Calculated properties

## V₂Ba₃O₈ (R3̄m)
r2SCAN, harmonic results
remark: without LO-TO splitting
highest zone-center phonon frequency: 872 cm⁻¹

## Fm-3m Pd(100) on I-4 Zr3Te(110)
r2SCAN+rVV10 results
work of separation: 5.29 J/m²
shortest distance across: 2.39 Å
contact potential: 1.63 eV

## BeCN₂ (I4̄2d), O incorporated on the N sublattice, in equilibrium with the phases into which the crystal would decompose
r2SCAN with HSE06 band edges results
remark: further charges may be stable
formation energy with Fermi level at valence band top (charge +1): 0.25 eV
formation energy with Fermi level at valence band top (charge 0): 3.47 eV
formation energy with Fermi level at valence band top (charge -1): 6.27 eV

## Zn₂Pt₃Ac (P6/mmm)
r²SCAN results
reflectance (450 nm): 59 %
reflectance (550 nm): 57 %
reflectance (633 nm): 59 %
reflectance (650 nm): 61 %

## Bi₂TmO₄Cl (P4/mmm), mobile holes (h⁺)
HSE06 results
highest power factor over relaxation time (300 K): 10 ×10¹⁰ W/(m K² s)
highest power factor over relaxation time (600 K): 32 ×10¹⁰ W/(m K² s)
highest power factor over relaxation time (900 K): 50 ×10¹⁰ W/(m K² s)

## InFeMn₂ (P4/mmm)
HSE06 results
remark: doubtful: this method may have relaxed the cell to another structure than the given one
elastic constant C13: 67.06 GPa
elastic constant C33: 131.0 GPa
elastic constant C44: 65.33 GPa
largest spin moment on one atom: 4.239 μB

## Fm-3m Ir(100) on P63mc ZnO(11-20)
r2SCAN+rVV10 with HSE06 band edges results
remark: this method failed a lab check: a barrier's change between two metals on one substrate
electron barrier: 0.123 eV
hole barrier: 2.40 eV
experiment: Ir on ZnO: Schottky barrier for electrons 0.64 eV ((000-1) face, low-defect crystal, remote oxygen plasma, air-exposed, ideality factor 1.36, I-V)

## TiGaK₂Cl₆ (P1̄)
r2SCAN+U+rVV10 results
energy above hull: 70 meV/atom
density: 2.50 g/cm³

## skutterudite CoSb₃, on the r2SCAN structure
mBJ results
calculated band gap: 0.39 eV
experiment: band gap 0.03 eV (skutterudite, ultraviolet photoemission spectroscopy)

## Mo₂Y₅LiO₁₂ (Cm)
r2SCAN+U results
field gradient Vzz (Li): -0.10 ×10²¹ V/m²
field gradient's asymmetry (Li): 0.25
quadrupole coupling size (Li): 0.096 MHz
highest NQR line (Li): 0.049 MHz
field gradient Vzz (Mo): 10.1 ×10²¹ V/m²
field gradient's asymmetry (Mo): 0.81

## RbSbS₂ (P1̄), F incorporated on the S sublattice, site 2i at 0.33 0.98 0.37, in the growth that favours it most
r2SCAN+rVV10 with HSE06 band edges results
formation energy with Fermi level at valence band top (charge +1): -0.67 eV
formation energy with Fermi level at valence band top (charge 0): 1.16 eV
formation energy with Fermi level at valence band top (charge -1): 2.61 eV

## rock salt PbSe (Fm3̄m)
r2SCAN+rVV10 results
electron density of states mass: 0.39 m_e
effective density of conduction states at 300 K: 6.2e+18 per cm³
distance to the next conduction band: 1.28 eV
hole mass: 0.15 m_e
hole density of states mass: 0.36 m_e
effective density of valence states at 300 K: 5.5e+18 per cm³
experiment: hole mass 0.34 m_e (weighted average)

## Bi₂ZnZr (P4/nmm)
r2SCAN+rVV10 results
formation energy: -0.10 eV per atom

## trigonal BaMg₂P₂(101̄1) covered by hexagonal Ti(0001), coincidence cell 3
r2SCAN+rVV10 results
shortest distance across: 2.54 Å
interface dipole: 2.38 eV

## MoLaO₄F (C2/m)
HSE06 results
electronic permittivity: 2.89
refractive index: 1.70
birefringence: 0.061
reflectance below the gap: 0.067
electronic polarisability: 12.0 Å³ per formula unit

## HgCdS₂ (I4̄2d)
SevenNet-0+D3(BJ) (machine-learned potential) results
volume: 25.7 Å³ per atom

## CaRhFeGe2 (I-4m2)
PBEsol results
calculated band gap: 0.00 eV

## Zn₂P₂S₇ (C2)
r²SCAN results
electronic permittivity: 5.31
ionic permittivity: 2.95
refractive index: 2.31
birefringence: 0.142
reflectance below the gap: 0.156
electronic polarisability: 33.6 Å³ per formula unit

## (101) In₄MgSc₃ surface (I4/mmm), terminated by Mg over In
r²SCAN results
work function: 3.60 eV

## V₂O₃F₃ (P1)
r2SCAN+U shifted to the HSE06 gap results
calculated onset above band gap: 0.04 eV
onset of direct absorption at 10 per μm: 3.08 eV
direct absorption at 589 nm: 0.00 per μm
efficiency of an ideal solar cell 0.5 μm thick by direct absorption: 8.5 %

## cubic BP(100) covered by NaCl-type PaAs(100)
r2SCAN+rVV10 results
shortest distance across: 2.11 Å
interface dipole: -1.32 eV

## VTl₂Se₂F (P2₁/m)
r²SCAN results
electron mass (at 25° from the normal to the bc plane): 2.6 m_e
electron mass (along b): 3.5 m_e
electron mass (at 2° from [10−1]): 4.6 m_e

## (2̄13) TiZr₂O₆ surface (P1̄)
r²SCAN results
surface energy: 0.91 J/m²

## La3Ir2 (R-3)
r²SCAN results
colour CIELAB (L*): 79
colour CIELAB (a*): -2
colour CIELAB (b*): 1
colour CIELAB (C*): 2